Simulation summary

HSE06 hybrid DFT predicts that Al₃Li₂NiY₃ in P6̄2m, hexagonal (remark: doubtful: it includes the strain energy of another functional's geometry) has a ΔH_f of -0.37 eV/atom. HSE06 hybrid DFT gives Rb₄GeP₄S₁₂ in C2/c, monoclinic a cell volume per atom of 30.2 Å^3/atom. In the lab, it shows a volume of 27.35 Å³/atom (293 K, diffraction). r2SCAN meta-GGA predicts that alpha-AlCaF₅ has a maximum phonon wavenumber of 800 cm⁻¹, a highest zone-centre LO frequency of 800 cm⁻¹, a DOS-weighted average phonon frequency ω_av of 324 cm⁻¹, a Debye temperature from the mean phonon frequency of 622 K, a maximum phonon gap of 0 cm⁻¹ and a zero-point vibrational energy (ZPVE) of 60.3 meV atom⁻¹. HSE06 + SOC predicts that MoZnN₂ in P6₃/mmc, hexagonal has a ratio of electrical conductivity to relaxation time at 600 K without doping of 0.00062 ×10¹⁸ per Ω m s and a ratio of electrical conductivity to relaxation time at 900 K without doping of 0.026 ×10¹⁸ per Ω m s. r2SCAN+rVV10 shifted to the HSE06 gap predicts that ErHo₂Rb₃Te₆ in C2/m, monoclinic has an index of refraction at 589 nm for light polarized perpendicular to the ab-plane of 2.56, an index of refraction for a-polarized light (589 nm) of 2.82 and a refractive index along the b axis at 589 nm of 2.82. HSE06 + SOC gives In₂GeTe₄ in I4̄, tetragonal a ratio of electrical conductivity to relaxation time at 600 K without doping of 0.00094 ×10¹⁸ per Ω m s and a ratio of electrical conductivity to relaxation time at 900 K without doping of 0.042 ×10¹⁸ per Ω m s. HSE06 hybrid DFT gives Pb₃As₂O₈ in R3̄m, rhombohedral a computed VBM–CBM gap of 4.27 eV. r2SCAN meta-GGA predicts that Sr2CrPt3As4 in P-4m2 has a magnetic moment per atom of 0.00 μ_B/atom. r2SCAN meta-GGA predicts that monoclinic wolframite-type WCuO₄ in P2/c, monoclinic has a principal EFG component V_zz at the Cu site of -16.9 ×10²¹ V/m², a η_Q(Cu) of 0.02, a size of the Cu NMR quadrupolar coupling C_Q of 89.8 MHz, a Cu NQR frequency ν_NQR (highest line) of 44.9 MHz, a principal EFG component V_zz at the W site of 10.9 ×10²¹ V/m² and a η_Q(W) of 0.73. DFT (PBEsol) gives Ni₃CoRu₆ in P4mm, tetragonal (ε_biax = -2.4% in the (001) plane) an out-of-plane strain ε_⊥ for the (001) orientation of 2.752 %. r2SCAN meta-GGA gives V₂AlTlO₈ in C2/m, monoclinic a bulk modulus B_0 of 94 GPa. r2SCAN meta-GGA gives VRbO₃ in Pbcm, orthorhombic a cell volume per atom of 17.2 Å^3/atom. Experimentally, VRbO3 (Pbcm) has a volume of 17.18 Å³/atom (diffraction). HSE06 hybrid DFT gives YGd₂N₃ in P3̄m1, trigonal a computed VBM–CBM gap of 0.32 eV. r2SCAN meta-GGA predicts that Sn₄Ca₃ in Immm, orthorhombic has an unscreened Drude plasma energy of 3.53 eV, a smallest principal Drude plasma energy ħω_p of 3.08 eV, a lowest-energy plasmon of 12.12 eV, an α_s (opaque sample) of 53 %, a daylight transmission at 10 nm thickness of 27 % and a hyperbolic spectral bandwidth Δ(ħω) of 0.00 eV. r2SCAN+rVV10 with HSE06 band edges gives a CuInS₂(110) [I4̄2d]/InGaP₂(112) [P4̄m2] [zincblende (110)] stack, lattice match 2 (remark: not checked against measurements) a VBO (film − the substrate) of -0.11 eV and a CBO (film − the substrate) of -0.71 eV. r2SCAN meta-GGA predicts that Sr2Cu4SbAs3 in P-4m2 has a nearest-neighbour Cu–As distance of 2.41 angstrom, a nearest-neighbour Cu–Sb distance of 2.61 angstrom and a nearest-neighbour Sr–Cu distance of 3.25 angstrom. r2SCAN meta-GGA predicts that InRu₄Zr₃ in R3̄m, rhombohedral has a ΔH_f of -0.63 eV/atom. r2SCAN+U gives MnGe₂F₆ in C2/c, monoclinic a band-gap shift per unit pressure of 19.8 meV/GPa, a computed slope of E_g versus the natural logarithm of volume of -0.22 eV, a computed slope of the minimum direct gap vs. ln(V/V_0) of 1.48 eV, a relative change in magnetic moment per unit volumetric strain, (dM/M)/(dV/V) of 0.00 and a bulk modulus B of 11.1 GPa. r2SCAN meta-GGA gives Zn₃MgS₂TeSe in Pm, monoclinic a cell volume per atom of 23.3 Å^3/atom. r2SCAN meta-GGA predicts that FeCaN₃ in Pmma, orthorhombic has a magnetic moment per atom of 0.00 μ_B/atom. r2SCAN meta-GGA predicts that Ta2Nb3 in I4/mmm has a bulk modulus B_0 of 186 GPa. HSE06 hybrid DFT gives MnRb₂Cl₄Br₂ in I4/mmm, tetragonal (fixed K₂MnCl₄Br₂ cell) a frequency of the lowest Γ-point optical mode (negative values denote imaginary frequencies) of 32.52 cm⁻¹. HSE06 hybrid DFT gives Bi₃Se₄Br in C2/m, monoclinic a computed VBM–CBM gap of 1.57 eV. r2SCAN+rVV10 predicts that Ag(NO3)2 in P21/c has a stiffness coefficient c11 of 31.1 GPa, a stiffness coefficient c12 of 23.6 GPa, a stiffness coefficient c13 of 17.5 GPa, a stiffness coefficient c22 of 42.3 GPa, a stiffness coefficient c23 of 35.9 GPa and a stiffness coefficient c33 of 56.3 GPa. r2SCAN meta-GGA gives Gd₂GeO₅ in Pnma, orthorhombic an opposite-spin valence band edge below the VBM of 0.06 eV and a width of the fully spin-polarized energy window above the CBM of 0.02 eV. PET-OMat-S (machine-learned potential) predicts that a C_N center (site 2 of 3) in In₅ScN₆ in P31m, trigonal (sublattice concentration 1/18) has a ΔE_sub of 3.05 eV. DFT (PBEsol) gives the (001) surface of Ti2VC2 in C2/m (11.0 Å film) a surface energy per unit area of 2.74 J m⁻². HSE06 hybrid DFT gives TlLiNaRbF₆ in P2₁, monoclinic a computed lowest direct bandgap of 5.15 eV and a computed E_g (with SOC) of 5.10 eV. r2SCAN with HSE06 band edges predicts that a V_Zn center in spinel In₂ZnO₄ in Fd3̄m, cubic (in the growth limit that most favours this defect) has a formation energy (E_F = E_g/2) of 4.81 eV. r2SCAN+rVV10 predicts that AgBaP in P6̄m2, hexagonal has an energy above hull (E_hull) of 21 meV atom⁻¹, an E_coh of 3.85 eV/atom and a calculated density of 5.93 g cm⁻³. evGW0 from r2SCAN gives chalcopyrite MgSiAs2 in I-42d a minimum direct band gap (evGW0) of 2.17 eV. Experiment gives it a band gap of 1.83 eV. r2SCAN meta-GGA gives Al₃NiTi₂ in P6₃/mmc, hexagonal an elastic shear modulus of 101 GPa, a tensile modulus of 243 GPa, a ν of 0.20, a calculated density of 4.40 g cm⁻³, a bulk modulus B of 133 GPa and a universal anisotropy index A^U of 0.01.